HSE06 predicts that rhombohedral CuFe$_{2}$Rh$_{3}$S$_{8}$ in R3m has a calculated band gap E$_{g}$ of 0.73 eV. r2SCAN gives CeMoN3 in Pnma a plasma energy ħω_p of 3.09 eV, an rms Fermi velocity ⟨v_F²⟩^(1/2) of 2.93 ×10⁵ m/s, a ρλ of 16.3 ×10⁻¹⁶ Ω m², a ħω_p,min of 2.93 eV, a max. plasma freq. of 3.20 eV and a resistivity–mean free path product along the best axis of 15.6 ×10⁻¹⁶ Ω m². HISS predicts that tetragonal Mg$_{2}$AgGaTe$_{4}$ in I$\bar{4}$2m (+3% uniaxial strain along [001]) has a lowest zone-center optical phonon frequency (negative if imaginary) of 44.77 cm⁻¹. PBEsol gives rhombohedral KGdS$_{2}$ in R$\bar{3}$m a directionally averaged hole effective mass (harmonic mean) of 0.489 m_e and a largest local spin magnetic moment μ$_{spin}$ of 6.776 Bohr magnetons. PBEsol gives tetragonal SrAl$_{2}$SnSi in I4mm a bulk modulus B of 48 GPa. GW (G₀W₀@r²SCAN) predicts that orthorhombic Sc$_{6}$S$_{2}$OSe$_{6}$ in Imm2 has a calculated direct band gap of 4.201 eV. r2SCAN predicts that tetragonal YCuAl$_{3}$ in I4mm has a N(E$_{F}$) of 0.25 per eV per atom. PBEsol gives orthorhombic ScZr$_{4}$In in Cmmm a density of electronic states g(E) within roughly 0.2 eV on either side of the Fermi level of 1.185 states/eV per atom, a Voigt–Reuss–Hill shear modulus of 32.66 GPa, a VRH Young's modulus of 87.19 GPa, a ν$_{H}$ of 0.335, a polycrystalline longitudinal sound velocity of 4.465 km/s and a transverse elastic wave velocity in the polycrystal of 2.225 km/s. r2SCAN gives trigonal Cs$_{3}$Na$_{2}$ScF$_{9}$ in P$\bar{3}$m1 a magnetic polarization J of 0.045 T and a degree of spin polarisation at the Fermi energy of -100 %. r2SCAN predicts that orthorhombic Hf$_{2}$NbRh$_{6}$Zn$_{3}$ in Immm (remark: without LO-TO splitting) has a highest optical phonon frequency at Γ of 223 cm⁻¹. r2SCAN predicts that Sr3Ni7N4 in Immm has a formation energy of -0.38 eV atom⁻¹. a dielectric-dependent hybrid + SOC predicts that the BaSnO$_{3}$–LaLu$_{x}$Y$_{1-x}$O$_{3}$ (x = 0.75) heterointerface (substrate: LaLu$_{0.75}$Y$_{0.25}$O$_{3}$(001)) (remark: this method failed a lab check: barrier for electrons) has a conduction-band offset (LaLu$_{0.75}$Y$_{0.25}$O$_{3}$ minus BaSnO$_{3}$) of 4.591 eV. r²SCAN and r²SCAN+rVV10 predicts that trigonal ordered CdSe$_{0.8}$S$_{0.2}$ in P3m1 has a static dielectric constant of 9.5. r2SCAN gives SrPd3CuB in #191 a N(E$_{F}$) of 0.23 per eV per atom. r2SCAN gives trigonal Ba$_{3}$PbTa$_{2}$O$_{9}$ in P$\bar{3}$m1 a m* of holes parallel to the (001) plane of 0.66 m_e and a c-axis hole effective mass of 0.52 m_e. r2SCAN predicts that AgCrZrS4 in P21/m has a formation energy of -1.12 eV atom⁻¹. HSE06 predicts that monoclinic Pd$_{5}$AuC$_{2}$ in C2 has a density of electronic states g(E) within roughly 0.2 eV on either side of the Fermi level of 0.245 states/eV per atom. r²SCAN+rVV10 predicts that Cu2TiSe3 in P21/m has a bulk modulus B of 34 GPa. PET-OMat-S (machine-learned potential) gives rhombohedral Ir$_{3}$NiB$_{3}$ in R$\bar{3}$ a bulk modulus B of 246 GPa. PBEsol predicts that Cs2PtF4Cl2 in I4/mmm (+2% uniaxial strain along [001]) has a cell volume per atom of 23.1 Å³ per atom. PET-OMAD-S (machine-learned potential) gives CaWSe4 in I41/a a Voigt–Reuss–Hill shear modulus of 11.40 GPa, a VRH Young's modulus of 30.97 GPa, a second-order elastic constant C$_{11}$ of 61.26 GPa, a second-order elastic constant C$_{12}$ of 29.90 GPa, a second-order elastic constant C$_{13}$ of 28.26 GPa and a second-order elastic constant C$_{33}$ of 41.09 GPa. LDA predicts that the (100) surface plane of tetragonal Na$_{2}$CdTiO$_{4}$ in I$\bar{4}$ (7.6 Å film) has a calculated direct band gap of 2.103 eV. r2SCAN predicts that UCoAs2 in P4/nmm has a V$_{zz}$ at the Co nucleus of -0.17 ×10²¹ V/m², a η of the EFG at Co of 0.00, a Co quadrupolar coupling constant C$_{Q}$ (absolute value) of 1.75 MHz and a highest Co NQR frequency of 0.375 MHz. r2SCAN gives orthorhombic Y$_{2}$Pd$_{2}$Ge$_{3}$ in Cmcm a resistivity–mean free path product along the worst axis of 39.8 ×10⁻¹⁶ Ω m². B3LYP predicts that NaCl-type SrS (on the r2SCAN+rVV10 structure) has a calculated band gap E$_{g}$ of 3.92 eV. Experiment gives SrS (Fm-3m) a band gap of 4.1 eV. r2SCAN gives monoclinic Ca$_{8}$Ir$_{2}$Sn in C2 a cell volume per atom of 31.4 Å³ per atom. r2SCAN predicts that the (201) surface plane of olivine LiMgPO$_{4}$ (remark: may be polar) has a surface energy σ of 1.16 J m⁻². r2SCAN gives orthorhombic VMnFe$_{14}$ in Cmmm a Mn quadrupolar coupling constant C$_{Q}$ (absolute value) of 16.1 MHz and a highest Mn NQR frequency of 4.36 MHz. r²SCAN+U gives trigonal BaSrCoF$_{6}$ in P$\bar{3}$1c a V$_{zz}$ at the F nucleus of 4.65 ×10²¹ V/m² and a η of the EFG at F of 0.21. r²SCAN with HSE06 band edges gives Ti vacancy in Ti2Ni2AlBi in I-42d (in the growth that favours it most) (remark: further charges may be stable) a defect formation energy E^f for a mid-gap Fermi level of 3.34 eV. r2SCAN predicts that Ti2MnNiPd2Al2 in P-4m2 has an ε$_{2}$ at 0.5 eV excluding the intraband (Drude) term of 38, an ε$_{2}$ at 0.75 eV excluding the intraband (Drude) term of 24, an ε$_{2}$ at 1 eV excluding the intraband (Drude) term of 21, an ε$_{2}$ at 1.25 eV excluding the intraband (Drude) term of 20, an ε$_{2}$ at 1.5 eV excluding the intraband (Drude) term of 22 and an ε$_{2}$ at 2 eV excluding the intraband (Drude) term of 23. r2SCAN predicts that the (010) surface of ReFeP in Pnma (3.7 Å film) has a density of electronic states g(E) within roughly 0.2 eV on either side of the Fermi level of 0.796 states/eV per atom, a spin polarisation of the electronic states near the Fermi level of 2.26 % and a largest local spin magnetic moment μ$_{spin}$ of 2.931 Bohr magnetons.